Sr3ZnGe2O8 (P-3m1) by HSE06 -> calculated bandgap energy 5.2 eV
Tl3CrU3S8 (R-3m) by r2SCAN+rVV10 -> abs(m_spin) on Cr (SOC) 3.08 μ_B, abs(m_spin) on U (SOC) 2.11 μ_B, total spin magnetization with SOC 10.62 μB per formula unit
Ba2MgBi2 (Cmc2_1), missing Bi atom (v_{Bi}), 4a position with (x, y, z) = (0, 0.44, 0.79) by r2SCAN+rVV10 with HSE06 band edges -> 0–0 transition energy for electron capture starting from charge state +2 0.54 eV, lattice reorganization energy λ (e⁻ capture, initial q = +2) 0.20 eV, mean phonon energy of the q → q − 1 electron-capture transition with q = +2 15 meV, Huang–Rhys factor (lower bound) for electron capture in the +2 charge state 13.8, classical energy barrier to non-radiative electron capture by the defect in charge state +2 0.14 eV, PL band maximum ħω_max for radiative capture of a CBM electron in charge state +2 0.33 eV
SrRu2O6 (P-31m), +0.8% biaxial strain in the (10-10) plane by r²SCAN -> c-axis lattice parameter 5.148 Å, ρ 5.195 g cm⁻³, mean nearest-neighbour distance 1.996 Å, shortest O nearest-neighbour distance 1.927 Å, first-shell O bond distance (max.) 1.934 Å, εzz (z normal to the (10-10) plane) -0.750 % [observed: unstrained SrRu2O6 (P-31m): a = 5.207, c = 5.222 Å (7.5 K, neutron powder diffraction)]
Tm6UO12 (R-3), N on O's site, site 18f at 0.03 0.2 0.89, in the growth that favours it most by r2SCAN with HSE06 band edges (remark: further charges may be stable) -> defect formation energy with EF halfway between the VBM and CBM 2.93 eV
Cs2(OH)F (P2_1/m) by HSE06 -> calculated bandgap energy 5.5 eV
LaOF (F-43m) by r²SCAN -> formation energy relative to the convex hull 49 meV/atom, atomisation energy per atom 6.66 eV per atom, ρ 6.09 g cm⁻³ [observed: LaOF (CaF2 type, Fm-3m): density = 6 g/cm³ (X-ray density from lattice constants, X-ray diffraction)]
AgIn2AsS2 (I-4m2), at 300 K by r2SCAN+rVV10 -> lattice thermal conductivity κL 1.4 W/m·K, isotope-pure lattice thermal conductivity (LTC) 1.4 W/m·K, κL at 100 nm grain size 1.1 W/m·K, lattice component of thermal diffusivity 0.93 mm²/s, volumetric heat capacity at constant volume 1.52 MJ/(m³ K), heat-capacity-weighted anharmonic linewidth-to-frequency ratio in percent 3.2
Sr2MnTeO6 (P2_1/c) by r2SCAN+U -> bulk modulus K 134 GPa
ordered SrSe0.2S0.8 (C2/m), Se interstitial (Se_{i}) by HSE06 (remark: further charges may be stable) -> transition level (2+/0) above Ev 0.49 eV, transition level (2+/0) below Ec 2.81 eV
SrRhPdSb2 (P4/nmm) by r²SCAN -> Fermi-level DOS including spin-orbit effects 0.48 per eV per atom
C6H4ClCu2N5 (Cc) by r2SCAN+rVV10 -> formation energy relative to the convex hull 270 meV/atom, atomisation energy per atom 4.93 eV per atom, ρ 2.67 g cm⁻³